compound  symmetry  system  experimental value  functional  remark  result
ZnSr2P2  Cmc21, #36  Zn antisite on the P site, at (0, 0.17, 0.72), Wyckoff 4a  -  DD-RSH-CAM  further charges may be stable  transition level above valence band (+3/+1) 0.38 eV; transition level below conduction band (+3/+1) 1.29 eV; transition level above valence band (+1/0) 0.71 eV; transition level below conduction band (+1/0) 0.96 eV; transition level above valence band (0/-1) 1.07 eV; transition level below conduction band (0/-1) 0.60 eV
α-PbO2-type SnO2  -  -  SnO2 (Pbcn): band gap = 3.74 eV (film, optical transmission)  HSE  -  calculated band gap 3.14 eV
single-layer SnSe in contact with Pt(111)  -  -  -  r2SCAN+rVV10 with HSE06 band edges  the sheet didn't stay whole; this method failed a lab check: a barrier's change between two contacts, against spectra  electron barrier 0.84 eV; hole barrier 0.705 eV
Cu2BaAs2  I4/mmm, #139  -  -  r²SCAN  -  width of hyperbolic range 0.29 eV; mean interband ε2 from 800 to 2500 nm 21
AgBSe2  -  neutral Ag-on-Se antisite (3-fold site) in a sheet, 32-atom cell  -  GGA-PBEsol  -  net spin moment of the cell 1 μB; largest spin moment on one atom 0.117 μB
Al4Co3  I4/mmm, #139  -  -  SevenNet-l3i5 (machine-learned potential)  -  bulk modulus 171 GPa
NiAs-type AlP  P63/mmc  at 8 GPa  -  HSE12s  without LO-TO splitting  top optical phonon 497 cm-1
C17H20AlNS  P-1, #2  -  -  r2SCAN+rVV10  -  hole mass (at 18° from [1−1−1]) 5.5 m_e; hole mass (at 16° from [1−11]) 22 m_e; hole mass (at 13° from [110]) 35 m_e
HfCoAl5  P4/mmm  -  -  HISS  -  density of states within about 0.2 eV of the Fermi level 0.240 states/eV per atom
Ba2CaCuV2F14  C2/c  -  -  HSE  -  calculated band gap 3.30 eV
Na4GeO4  P-1, #2  N replacing O, Wyckoff 2i, x = 0.35, y = 0.85, z = 0.93, growth conditions giving the defect its lowest formation energy  -  r2SCAN with HSE06 band edges  -  formation energy with Fermi level in mid gap 1.83 eV
RhCuKF6  Imma, #74  -  -  r²SCAN  -  mean electron mass 15.00 m_e
PuBr3  Cmcm, #63  -  -  r2SCAN+D3(BJ)  -  largest spin moment on one atom 4.799 μB
Al2Au3Mg2  C2/m, #12  -  -  r²SCAN  -  elastic constant (C44) 15.0 GPa; elastic constant (C55) 14.0 GPa; elastic constant (C66) 33.3 GPa; elastic constant (C15) 9.2 GPa; elastic constant (C25) -8.3 GPa; elastic constant (C35) -0.1 GPa
Zr3C2N  P-3m1, #164  -  -  GGA-PBEsol  -  resistivity at 300 K of a square wire 8 nm wide 27.6 μΩ cm
AgNbO7Se2  Cmcm, #63  -  -  r2SCAN+rVV10  has imaginary modes  most imaginary phonon frequency -112 cm-1; highest phonon frequency 915 cm-1